Computed values

With vdW-DF3-opt2, we obtain for WRh3 (space group Pm-3m) a cell volume per atom of 14.1 Å3/atom. Experimentally, WRh3 (P63/mmc) has a volume of 14.00 Å³/atom (diffraction).

With r2SCAN+D4, we obtain for CdAs2 (space group P-3m1) a cell volume per atom of 21.6 Å3/atom.

With LDA, we obtain for Fe3SnSe2 (space group P63/mmc) a cell volume per atom of 17.4 Å3/atom.

Calculations on M'-YTaO4 (space group P2/c) (-1% biaxial strain in the (010) plane) with CHGNet 0.3.0 (machine-learned potential) yield a cell volume per atom of 12.6 Å3/atom. When unstrained YTaO4 (P2/c) is measured, the volume is 12.25 Å³/atom (diffraction).

Calculations on CdAlSbSe (space group R3m) with HSE06 yield a cell volume per atom of 29.1 Å3/atom.

Calculations on zinc-blende CdSe (space group F-43m) with PBEsol+D3 yield a cell volume per atom of 27.1 Å3/atom. As measured, CdSe (P63mc) has a volume of 28.05 Å³/atom (diffraction).

With HSE06, we obtain for ZrMgSi (space group P-6m2) a cell volume per atom of 18.3 Å3/atom.

Calculations on MgIr2Zn (space group C2/m) with r2SCAN yield a cell volume per atom of 14.5 Å3/atom.